First-principles data

[r2SCAN, harmonic, at constant volume] MgO₂ [No. 140]: r2SCAN harmonic phonon heat capacity at 298 K = 53.7 J/(mol K)
[r²SCAN] Sc₂Rh₅SiB₂ [No. 127]: E_hull = 0.0 meV/atom, E_coh = 6.20 eV atom⁻¹, N(EF) = 0.20 per eV per atom, γ_bare = 4.6 mJ/(mol K²), calculated density = 8.44 g cm⁻³
[r²SCAN] Ti₇Bi₃ [No. 12]: E_hull = 88 meV/atom, E_coh = 4.10 eV atom⁻¹, N(EF) = 0.71 per eV per atom, γ_bare = 16.7 mJ/(mol K²), calculated density = 8.21 g cm⁻³, formation enthalpy with spin-orbit coupling = -0.102 eV atom⁻¹
[r²SCAN] Hf₅In₄Al [No. 123]: E_hull = 14 meV/atom, E_coh = 4.79 eV atom⁻¹, N(EF) = 0.56 per eV per atom, γ_bare = 13.2 mJ/(mol K²), calculated density = 11.01 g cm⁻³, formation enthalpy with spin-orbit coupling = -0.288 eV atom⁻¹
[r²SCAN] Ni3Cu2Ga2 [C2/m]: E_hull = 69 meV/atom, E_coh = 4.11 eV atom⁻¹, N(EF) = 0.49 per eV per atom, γ_bare = 8.05 mJ/(mol K²), calculated density = 8.99 g cm⁻³
[r²SCAN] Ta3NbMn4 [Pmmm]: E_hull = 13 meV/atom, E_coh = 5.49 eV atom⁻¹, N(EF) = 0.23 per eV per atom, γ_bare = 4.40 mJ/(mol K²), calculated density = 12.56 g cm⁻³, formation enthalpy with spin-orbit coupling = -0.105 eV atom⁻¹
[r²SCAN] MnNi2InN [P4/mmm]: E_hull = 112 meV/atom, E_coh = 4.16 eV atom⁻¹, N(EF) = 0.46 per eV per atom, γ_bare = 5.35 mJ/(mol K²), calculated density = 8.36 g cm⁻³
[r²SCAN] ZrIrGe [No. 62]: E_hull = 0.0 meV/atom, E_coh = 6.53 eV atom⁻¹, N(EF) = 0.58 per eV per atom, γ_bare = 4.11 mJ/(mol K²), calculated density = 11.75 g cm⁻³, formation enthalpy with spin-orbit coupling = -0.962 eV atom⁻¹ [experiment: Sommerfeld coefficient 8.25 mJ/(mol K²) (from the heat capacity, on a polycrystal)]
[PBEsol+DMFT at 600 K with a fixed double counting] Zr₂Ni₂Sn [No. 127]: share of the density of states projected onto magnetic ions at the poorer gap edge in dynamical mean-field theory (0 if there is no gap or a wide band sets it) = 0.00 %, electronic heat capacity coefficient by DMFT = 6.75 mJ/(mol K²)
[r2SCAN+rVV10] C₂₀H₂₀F₆O₄PS₁₂ [No. 2]: E_hull = 219 meV/atom, E_coh = 4.48 eV atom⁻¹, N(EF) = 0.09 per eV per atom, γ_bare = 13.2 mJ/(mol K²), calculated density = 1.94 g cm⁻³
[r²SCAN] Ca₂Sn₃ [No. 127]: E_hull = 53 meV/atom, E_coh = 3.37 eV atom⁻¹, N(EF) = 0.42 per eV per atom, γ_bare = 4.95 mJ/(mol K²), calculated density = 4.96 g cm⁻³, formation enthalpy with spin-orbit coupling = -0.577 eV atom⁻¹
[r2SCAN+rVV10] amorphous germanium-silicon-selenium (50 at.% Ge, 20 at.% Si and 30 at.% Se) (remark: a learned potential made the glass): vibrational entropy at 300 K = 4.04 k_B per atom, zero point energy EZP = 35.8 meV/atom
[r²SCAN] pure Pd₂Al₃: volumetric change from elements to compound = 2.44 %, formation enthalpy = -390.5 kJ/mol, energy above the convex hull of competing phases = -20.5 kJ/mol
[r2SCAN+U+rVV10] CsVCl3 [P63/mmc]: lattice vibrational entropy at 50 K = 29.5 J/(mol K), lattice vibrational entropy at 100 K = 73.0 J/(mol K), lattice vibrational entropy at 200 K = 140.5 J/(mol K), lattice vibrational entropy at 298 K = 186.0 J/(mol K), lattice vibrational entropy at 600 K = 270.5 J/(mol K), lattice vibrational entropy at 1000 K = 333.5 J/(mol K)
[r²SCAN] YRhAl₄Ge₂ [No. 166]: E_hull = 0.0 meV/atom, E_coh = 4.63 eV atom⁻¹, N(EF) = 0.22 per eV per atom, γ_bare = 4.24 mJ/(mol K²), calculated density = 4.83 g cm⁻³
[PBEsol] SrH₂ [No. 225]: mean linear expansion coefficient α at 300 K = 12.22 ppm/°C, Grüneisen coefficient at a temperature of 300 K = 0.978, CP(T = 300 K) = 42.36 J/(mol K), entropy at 298.15 K = 48.06 J/(mol K) [experiment: SrH2 (Pnma): heat capacity 9.61 cal/(mol K) (298.15 K); SrH2 (orthorhombic, Pnma): standard entropy 52 J/(mol K)]